Cs₂Hg₆S₇ (P4₂nm) | r2SCAN+rVV10 | ab-plane hole mass: 3.6 m_e | effective mass of holes in the c direction: 0.34 m_e
Ag₂CuAlO₄ (P2/m) | r2SCAN and HSE06 | highest infrared-active longitudinal optical mode frequency: 644 cm-1
IGO glass (In:Ga = 55:45) | r2SCAN+rVV10 (remark: a learned potential made the glass) | Cahill-Pohl lower limit to the thermal conductivity at 300 K: 0.97 W m⁻¹ K⁻¹ | high-temperature minimum thermal conductivity (Cahill model): 1.1 W m⁻¹ K⁻¹ | longitudinal sound speed cL: 5.22 km s⁻¹ | transverse acoustic velocity: 2.65 km s⁻¹
Mg₁₄CoCrO₁₆ (Pmmm) | HSE06 hybrid DFT | largest absolute integrated magnetization in any Cr atomic sphere: 2.77 μB | largest absolute integrated magnetization in any Co atomic sphere: 2.19 μB
LaGaGe₂O₇ (P2₁/c) | r2SCAN meta-GGA | b-axis electron effective mass: 0.37 m_e | effective electron mass at 5° to the c direction: 0.39 m_e | electron effective mass at 5° from the normal to the bc plane: 0.45 m_e
AlB2-type TiB2 (P6/mmm) | TPSS | volume per atom: 8.5 Å³ per atom; vs experimental value: volume 8.55 Å³/atom (diffraction)
Mg₃N₂ (R3̄c) | r2SCAN meta-GGA | square root of the c-axis mean-square displacement (MSD) of Mg at 298 K: 0.074 angstrom | r.m.s. amplitude of thermal vibration of Mg transverse to the c-axis at T = 298 K: 0.071 angstrom | square root of the c-axis mean-square displacement (MSD) of N at 298 K: 0.072 angstrom | r.m.s. amplitude of thermal vibration of N transverse to the c-axis at T = 298 K: 0.067 angstrom
AgCrP₂S₆ (P2/c) | r2SCAN+rVV10 | main component Vzz of the EFG tensor at Ag: 3.71 ×10²¹ V/m² | Ag-site field-gradient asymmetry parameter: 0.20 | main component Vzz of the EFG tensor at Cr: 1.59 ×10²¹ V/m² | Cr-site field-gradient asymmetry parameter: 0.68 | size of the Cr NMR quadrupolar coupling CQ: 5.75 MHz | highest zero-field quadrupole resonance frequency of the Cr nuclei: 3.09 MHz
Fe₆Mn₃PdNi₂ (P4/mmm) | DFT (PBEsol) (remark: doubtful) | lowest optical phonon frequency at Γ (imaginary shown as negative): 62.72 cm-1
RbZn2(HPO4)(PO4) (P-1) | r2SCAN meta-GGA | single-crystal elastic constant C11: 66.2 GPa | single-crystal elastic constant C12: 28.5 GPa | single-crystal elastic constant C13: 32.1 GPa | single-crystal elastic constant C22: 65.9 GPa | single-crystal elastic constant C23: 33.9 GPa | single-crystal elastic constant C33: 69.3 GPa
VMoRhIr (Pmmm) | r2SCAN meta-GGA | bulk modulus K: 293 GPa
FeTi₃V₂(PO₄)₆ (R3) | r2SCAN+U | logarithmic volume derivative of the magnetic moment: 0.06 | bulk modulus (K): 132 GPa
Li₅Fe₄Co₂As₆ (Cmm2), double counting: fixed, bands: pbesol, kelvin: 600 | PBEsol+DMFT at 600 K with a fixed double counting, paramagnetic | band gap of the paramagnetic state from DMFT: 0.0 eV | ratio of the DMFT effective mass to the band mass: 2.25 | DMFT Sommerfeld coefficient Cel/T per formula unit: 57.4 mJ/(mol K²) | maximum single-axis long-lived local moment of the paramagnetic phase from DMFT: 0.98 μB | maximum DMFT instantaneous local moment √⟨m_z²⟩: 2.04 μB
Fm-3m RbBr(100) on P63/mmc WSe2(0001) | r2SCAN+rVV10 | work of separation W_sep: 0.230 J m-2 | shortest distance across the interface: 3.63 angstrom | interface dipole potential: -0.166 eV
Y3Pt7Cu2 (R-3m) | r2SCAN meta-GGA | mean interband ε″ (800–2500 nm): 49
Mg₂FeRuO₆ (R3) | HSE06 hybrid DFT | largest absolute integrated magnetization in any Fe atomic sphere: 3.92 μB | largest absolute integrated magnetization in any Ru atomic sphere: 1.56 μB | largest absolute integrated magnetization in any O atomic sphere: 0.10 μB
Sc₅Se₆ (C2/m) | r2SCAN meta-GGA | magnetic moment per atom: 0.00 μ_B/atom
Ta2W2O11 (R-3m) | r2SCAN+rVV10 | occupation n_5d per Ta atom: 2.2 | DOS-weighted average of E − E_VBM over occupied Ta 5d states: -3.70 eV | occupation n_5d per W atom: 3.1 | DOS-weighted average of E − E_VBM over occupied W 5d states: -3.63 eV | occupation n_2p per O atom: 4.8 | DOS-weighted average of E − E_VBM over occupied O 2p states: -2.19 eV
Hf2RhPt (Cmcm) | r2SCAN meta-GGA | total DOS at the Fermi energy calculated with SOC: 0.42 per eV per atom | cohesive energy with SOC: 6.68 eV atom⁻¹
Mg₆Ga₅Sn (Immm) | r2SCAN meta-GGA | intraband plasma frequency: 9.01 eV | root-mean-square Fermi velocity: 13.4 ×10⁵ m/s | electrical resistivity times electron MFP: 8.46 ×10⁻¹⁶ Ω m² | min. plasma freq.: 8.17 eV | maximum plasma frequency: 9.45 eV | resistivity scaling figure of merit ρλ for the best axis: 7.83 ×10⁻¹⁶ Ω m²
Mg2GeO4 (Fd-3m), Mg vacancy | r2SCAN with HSE06 band edges (remark: further charges may be stable) | charge-state transition level (−/2−) referenced to the VBM: 2.49 eV | charge-state transition level (−/2−) under the CBM: 2.73 eV
LaZn₃Al (I4mm) | DFT (PBEsol) | bulk modulus K: 79 GPa
KPrSiS₄ (P2₁) | r2SCAN and r2SCAN+rVV10 | largest linear electro-optic coefficient: 1.97 pm/V | max. electro-optic FOM (n³r): 18.3 pm/V | highest n³r normalized by the relative permittivity in the field direction: 1.50 pm/V
BaAgSb (P63/mmc), interstitial Ba, in the growth that favours it most | r2SCAN+rVV10 with HSE06 band edges | E_f(q = +2, EF = E_VBM): 3.28 eV
Zn₄OS₃ (P4̄3m), n-type conduction | r2SCAN+SOC | peak thermoelectric power factor per relaxation time at 600 K for a thermopower magnitude of 100 μV/K or more: 4.9 ×10¹⁰ W/(m K² s) | peak thermoelectric power factor per relaxation time at 900 K for a thermopower magnitude of 100 μV/K or more: 9.8 ×10¹⁰ W/(m K² s)
Mg₂CdZnS₄ (P3m1), -1.2% isotropic strain within the (0001) plane | HSE06 hybrid DFT | computed electronic band gap: 3.00 eV
YSc2Al (P4/mmm), neutral Al-on-Y antisite, 32-atom cell, from the pure elements | DFT (PBEsol) | formation energy E_f: -0.07 eV
Bi₂GaAsTe₆ (R3), temperature: 900, bands: hse06, carriers: holes, doping: 19 | perturbation theory (r2SCAN) | high-frequency dielectric constant used as input to AMSET: 15.9
SrSn₂Ge₂ (P3̄m1) | r2SCAN meta-GGA | intraband plasma frequency: 3.75 eV | root-mean-square Fermi velocity: 8.22 ×10⁵ m/s | electrical resistivity times electron MFP: 30.8 ×10⁻¹⁶ Ω m² | min. plasma freq.: 1.43 eV | maximum plasma frequency: 4.49 eV | resistivity scaling figure of merit ρλ for the best axis: 22.3 ×10⁻¹⁶ Ω m²
Ca₃AgZn₈ (R3m) | r2SCAN meta-GGA | ε2^inter(3 eV): 7.6 | ε2^inter(5 eV): 4.5
cubic Na₃PSe₄ (I4̄3m) | r2SCAN meta-GGA | volume per atom: 24.4 Å³ per atom
Na₂InAlF₆ (R3) | r2SCAN meta-GGA | volume per atom: 14.3 Å³ per atom